DFT results

Ca₂FePdO₆ in P2₁/c, double counting: following, kelvin: 600 by r2SCAN+DMFT at 600 K, paramagnetic → DMFT gap in the paramagnetic phase 0.0 eV, DMFT long-time local moment along one axis in the paramagnetic state, maximum over sites 3.36 μ_B, maximum DMFT instantaneous local moment √⟨m_z²⟩ 3.57 μ_B
NbMn6Ge6 in P6/mmm by r2SCAN+DMFT at 600 K with a fixed double counting, paramagnetic → DMFT gap in the paramagnetic phase 0.0 eV, maximum DMFT instantaneous local moment √⟨m_z²⟩ 2.50 μ_B, DMFT long-time local moment along one axis in the paramagnetic state, maximum over sites 1.72 μ_B
TcCo₂Pt in Cmcm, double counting: fixed, bands: pbesol, kelvin: 600 by PBEsol+DMFT at 600 K with a fixed double counting, paramagnetic → DMFT gap in the paramagnetic phase 0.0 eV, mass renormalisation factor within DMFT 1.55, DMFT electronic specific heat coefficient per formula unit 21.1 mJ/(mol K²), DMFT long-time local moment along one axis in the paramagnetic state, maximum over sites 0.43 μ_B, maximum DMFT instantaneous local moment √⟨m_z²⟩ 1.76 μ_B
Ti₁₇CrO₃ in R3m, double counting: fixed, bands: r2scan, kelvin: 600 by r2SCAN+DMFT at 600 K with a fixed double counting, paramagnetic → DMFT gap in the paramagnetic phase 0.0 eV, maximum DMFT instantaneous local moment √⟨m_z²⟩ 2.79 μ_B
Ni₃Pd₂Cu in P4/mmm, double counting: fixed, bands: pbesol, kelvin: 600 by PBEsol+DMFT at 600 K with a fixed double counting, paramagnetic → DMFT gap in the paramagnetic phase 0.0 eV, mass renormalisation factor within DMFT 2.16, DMFT electronic specific heat coefficient per formula unit 87.7 mJ/(mol K²), DMFT long-time local moment along one axis in the paramagnetic state, maximum over sites 0.42 μ_B, maximum DMFT instantaneous local moment √⟨m_z²⟩ 1.06 μ_B
Hf₇Fe₆Ge₆H₈ in I4/mmm, double counting: fixed, bands: r2scan, kelvin: 600 by r2SCAN+DMFT at 600 K with a fixed double counting, paramagnetic → DMFT gap in the paramagnetic phase 0.0 eV, DMFT long-time local moment along one axis in the paramagnetic state, maximum over sites 1.58 μ_B, maximum DMFT instantaneous local moment √⟨m_z²⟩ 2.21 μ_B
MnRhBi₃ in Cmmm, double counting: fixed, kelvin: 600 by PBEsol+DMFT at 600 K with a fixed double counting, paramagnetic → DMFT gap in the paramagnetic phase 0.0 eV, DMFT long-time local moment along one axis in the paramagnetic state, maximum over sites 4.00 μ_B, maximum DMFT instantaneous local moment √⟨m_z²⟩ 4.08 μ_B
hexagonal Co2Ge in P63/mmc, double counting: fixed, bands: pbesol, kelvin: 600 by PBEsol+DMFT at 600 K with a fixed double counting, paramagnetic → DMFT gap in the paramagnetic phase 0.0 eV, mass renormalisation factor within DMFT 1.72, DMFT electronic specific heat coefficient per formula unit 15.2 mJ/(mol K²), DMFT long-time local moment along one axis in the paramagnetic state, maximum over sites 0.50 μ_B, maximum DMFT instantaneous local moment √⟨m_z²⟩ 1.49 μ_B [lab value: Co2Ge (hexagonal, P63/mmc): band gap 0 eV (metallic, no gap)]
Mn₅Ir in Cmmm by r2SCAN+DMFT at 600 K with a fixed double counting, paramagnetic → DMFT gap in the paramagnetic phase 0.0 eV, maximum DMFT instantaneous local moment √⟨m_z²⟩ 3.46 μ_B, DMFT long-time local moment along one axis in the paramagnetic state, maximum over sites 3.20 μ_B
Zr3VO in Pm-3m by PBEsol+DMFT at 600 K with a fixed double counting, paramagnetic → DMFT gap in the paramagnetic phase 0.0 eV, mass renormalisation factor within DMFT 1.54, DMFT electronic specific heat coefficient per formula unit 12.9 mJ/(mol K²), instantaneous local moment from dynamical mean-field theory 2.24 μ_B, long-lived local magnetic moment (DMFT) 1.03 μ_B
Sr₆Ni in Cmcm, double counting: fixed, bands: pbesol, kelvin: 600 by PBEsol+DMFT at 600 K with a fixed double counting, paramagnetic → DMFT gap in the paramagnetic phase 0.0 eV, mass renormalisation factor within DMFT 1.07, DMFT electronic specific heat coefficient per formula unit 18.7 mJ/(mol K²), DMFT long-time local moment along one axis in the paramagnetic state, maximum over sites 0.10 μ_B, maximum DMFT instantaneous local moment √⟨m_z²⟩ 0.90 μ_B
VPdZn₆ in P4/mmm, double counting: fixed, bands: r2scan, kelvin: 600 by r2SCAN+DMFT at 600 K with a fixed double counting, paramagnetic → DMFT gap in the paramagnetic phase 0.0 eV, DMFT long-time local moment along one axis in the paramagnetic state, maximum over sites 1.55 μ_B, maximum DMFT instantaneous local moment √⟨m_z²⟩ 2.46 μ_B
Ca₄Ti₄O₁₁ in P1, double counting: fixed, bands: pbesol, kelvin: 600 by PBEsol+DMFT at 600 K with a fixed double counting, paramagnetic → DMFT gap in the paramagnetic phase 0.0 eV, mass renormalisation factor within DMFT 1.39, DMFT electronic specific heat coefficient per formula unit 44.4 mJ/(mol K²), DMFT long-time local moment along one axis in the paramagnetic state, maximum over sites 0.29 μ_B, maximum DMFT instantaneous local moment √⟨m_z²⟩ 1.319 μ_B
LiTiO2 in I41/amd by PBEsol+DMFT at 600 K with a fixed double counting, paramagnetic → DMFT gap in the paramagnetic phase 0.0 eV, mass renormalisation factor within DMFT 1.44, DMFT electronic specific heat coefficient per formula unit 4.4 mJ/(mol K²), instantaneous local moment from dynamical mean-field theory 1.376 μ_B, long-lived local magnetic moment (DMFT) 0.21 μ_B
V3Co9Si4 in Pm-3m, double counting: fixed, bands: pbesol, kelvin: 600 by PBEsol+DMFT at 600 K with a fixed double counting, paramagnetic → DMFT gap in the paramagnetic phase 0.0 eV, mass renormalisation factor within DMFT 1.93, DMFT electronic specific heat coefficient per formula unit 151.1 mJ/(mol K²), DMFT long-time local moment along one axis in the paramagnetic state, maximum over sites 1.15 μ_B, maximum DMFT instantaneous local moment √⟨m_z²⟩ 1.80 μ_B
Co₅B₁₆ in Pmma by PBEsol+DMFT at 600 K with a fixed double counting, paramagnetic → DMFT gap in the paramagnetic phase 0.0 eV, mass renormalisation factor within DMFT 1.18, DMFT electronic specific heat coefficient per formula unit 11.9 mJ/(mol K²), maximum DMFT instantaneous local moment √⟨m_z²⟩ 1.42 μ_B, DMFT long-time local moment along one axis in the paramagnetic state, maximum over sites 0.09 μ_B
HfZr2Ni in Cmcm, double counting: fixed, bands: r2scan, kelvin: 600 by r2SCAN+DMFT at 600 K with a fixed double counting, paramagnetic → DMFT gap in the paramagnetic phase 0.0 eV, mass renormalisation factor within DMFT 1.02
TbFeAl4 in Pmma, double counting: fixed, kelvin: 600 by r2SCAN+DMFT at 600 K with a fixed double counting, paramagnetic (remark: 4f levels left out; 4f moments left out) → DMFT gap in the paramagnetic phase 0.0 eV, mass renormalisation factor within DMFT 1.22, DMFT electronic specific heat coefficient per formula unit 7.0 mJ/(mol K²), DMFT long-time local moment along one axis in the paramagnetic state, maximum over sites 0.22 μ_B, maximum DMFT instantaneous local moment √⟨m_z²⟩ 1.64 μ_B
L10-ordered MnIr by r2SCAN+DMFT at 600 K with a fixed double counting, paramagnetic → DMFT gap in the paramagnetic phase 0.0 eV, maximum DMFT instantaneous local moment √⟨m_z²⟩ 2.92 μ_B, DMFT long-time local moment along one axis in the paramagnetic state, maximum over sites 2.34 μ_B
CrB2 in R-3m, double counting: fixed, bands: r2scan, kelvin: 600 by r2SCAN+DMFT at 600 K with a fixed double counting, paramagnetic → DMFT gap in the paramagnetic phase 0.0 eV, DMFT long-time local moment along one axis in the paramagnetic state, maximum over sites 1.05 μ_B, maximum DMFT instantaneous local moment √⟨m_z²⟩ 2.12 μ_B [lab value: CrB2 (P6/mmm): band gap 0 eV (a metal, no gap)]
YCo₂NiZn₂ in Cmmm, double counting: fixed, bands: r2scan, kelvin: 600 by r2SCAN+DMFT at 600 K with a fixed double counting, paramagnetic → DMFT gap in the paramagnetic phase 0.0 eV, DMFT long-time local moment along one axis in the paramagnetic state, maximum over sites 0.50 μ_B, maximum DMFT instantaneous local moment √⟨m_z²⟩ 1.42 μ_B
Ni2CrSe3 in Pmmn, double counting: fixed, kelvin: 600 by PBEsol+DMFT at 600 K with a fixed double counting, paramagnetic → DMFT gap in the paramagnetic phase 0.0 eV, mass renormalisation factor within DMFT 1.72, DMFT electronic specific heat coefficient per formula unit 15.4 mJ/(mol K²), long-lived local magnetic moment (DMFT) 1.00 μ_B, instantaneous local moment from dynamical mean-field theory 2.4 μ_B
Fe₆PdCuAl₈ in P4/mmm, double counting: fixed, bands: r2scan, kelvin: 600 by r2SCAN+DMFT at 600 K with a fixed double counting, paramagnetic → DMFT gap in the paramagnetic phase 0.0 eV
Nb₂VO₃ in P4mm, double counting: following, bands: r2scan, kelvin: 600 by r2SCAN+DMFT at 600 K, paramagnetic → DMFT gap in the paramagnetic phase 0.0 eV, long-lived local magnetic moment (DMFT) 1.69 μ_B, instantaneous local moment from dynamical mean-field theory 2.27 μ_B